| Crystal | Symmetry | Case | Method | Result | lab value |
|---|---|---|---|---|---|
| V3B4 | Immm | - | r²SCAN | N_3d(E_F) of V in states/(eV·V atom) 0.80; N_2p(E_F) of B in states/(eV·B atom) 0.051 | - |
| uranium dialuminide (UAl2) | Fd-3m, cubic | uniaxially strained by +1% along [001] | GGA-PBEsol | average volume per atom 18.5 Å³/atom | - |
| BaZn2Sn2 | P4/nmm | - | r²SCAN | average Bader charge of Ba 1.25 e; average Bader charge of Zn -0.09 e; average Bader charge of Sn -0.54 e | - |
| 2H-niobium(IV) sulfide | P6_3/mmc, hexagonal | Cl_S, 1 out of 16 | PBEsol+DMFT | long-time d-shell moment in the paramagnet (maximum over sites) 0.213 Bohr magnetons; highest instantaneous on-site magnetic moment of the d electrons 1.694 Bohr magnetons | - |
| TiCrP | P-62m, hexagonal | (0001) biaxial strain, ε = +1.6% | PET-OMat-S (machine-learned potential) | average volume per atom 13.0 Å³/atom | unstrained TiCrP (P-62m): volume 12.96 Å³/atom (diffraction) |
| hafnium germanate (HfGeO4) | Cmmm, orthorhombic | (001) biaxial strain, ε = +1% | r²SCAN | lowest Γ-point phonon frequency excluding acoustic modes (imaginary reported as negative) 146.2 cm⁻¹ | - |
| MgCd2ZnTe4 | I-4 | - | r2SCAN+rVV10 | ρ_calc 5.26 g/cm^3; formation energy with respect to competing phases 8 meV/atom; E_coh 2.66 eV atom⁻¹ | - |
| TaCu2 | P6/mmm, hexagonal | - | DFT-LDA | lowest Γ-point phonon frequency excluding acoustic modes (imaginary reported as negative) 111.2 cm⁻¹ | - |
| IrPtNi3Al5 | P4mm, tetragonal | - | r²SCAN | lattice constant a 2.912 Å; cell parameter along the c axis 14.89 Å; ρ_calc 9.183 g/cm^3; average nearest-neighbor distance 2.525 Å | - |
| LaYCo8B2 | P6/mmm, hexagonal | - | r²SCAN | magnetization 0.66 T; spin polarization of the density of states at the Fermi level -69 % | - |
| MgCrBO4 | Pnma | - | HSE | calculated minimum vertical gap between the valence and conduction bands 5.21 eV | - |
| Y8Sn3AsTe4 | R-3m, rhombohedral | - | r2SCAN+rVV10 | unscreened intraband plasma energy 2.69 eV; minimum principal-axis bare plasma energy ħω_p,min 2.63 eV; position of the lowest plasmon resonance 15.12 eV; solar absorptance α_s (opaque) 62 %; daylight transmittance of a 10 nm film 39 %; hyperbolic window width 0.00 eV | - |
| Li2ZnBr2Cl2 | Cmm2 | - | SG4 | orientationally averaged effective hole mass (harmonic average) 1.219 m_0; G_VRH 6.39 GPa; Hill Young's modulus E_H 16.67 GPa; Γ-point frequency of the computational cell's topmost phonon branch 362.0 cm⁻¹; ΔE_mix vs. P-42m Li2ZnBr4 and P-42m Li2ZnCl4 0.201 meV/atom; ν (Hill average) 0.304 | - |
| B35 iron monogermanide (0001) surface | - | terminated by half a plane of Ge over Fe3Ge | r²SCAN | outward displacement of the outermost Ge atoms relative to the slab centre 0.05 Å | - |
| KNa2BaFeTi3Si4O18 | P1 | - | r2SCAN+U shifted to the HSE06 gap | direct absorption edge (α = 1 μm⁻¹) 4.01 eV; calculated absorption onset relative to the band gap 0.03 eV; direct absorption edge (α = 10 μm⁻¹) 4.48 eV; α_direct at λ = 589 nm 0.00 per μm; ideal solar cell efficiency for a 0.5 μm thick absorber with direct absorption only 0.0 % | - |
| La8Ir3AuTe4 | R-3m, rhombohedral | - | r2SCAN+rVV10 | density of states at the Fermi energy including spin-orbit interaction 0.76 per eV per atom | - |